Calculated properties

2H-vanadium disulfide; r²SCAN+rVV10; volume: 17.6 Å^3/atom
Cs3 Dy1 La2 Te6 (space group C2/m); r²SCAN+rVV10; volume: 41.5 Å^3/atom
ordered Hf1.5Zr0.5Sb (space group C2/m); DFT-HSE06; volume: 22.0 Å^3/atom
SnP (space group R3m); rVV10; volume: 27.6 Å^3/atom
Au1 Br1 S1 (space group P-1); DFT (LDA) (remark: doubtful: it relaxed to a cell whose proportions differ from the given one's by over 8%); volume: 22.3 Å^3/atom
magnesium aluminate spinel, -1% uniaxial strain along [110]; MACE-MPA-0 (machine-learned potential); volume: 9.7 Å^3/atom; vs experiment: unstrained MgAl2O4 (Fd-3m): volume 9.87 Å³/atom (diffraction)
hcp Zn (space group P63/mmc); HSEsol; volume: 14.6 Å^3/atom; vs experiment: volume 15.21 Å³/atom (diffraction)
NbS (space group P-6m2); HSEsol; volume: 15.0 Å^3/atom; vs experiment: volume 15.55 Å³/atom (diffraction)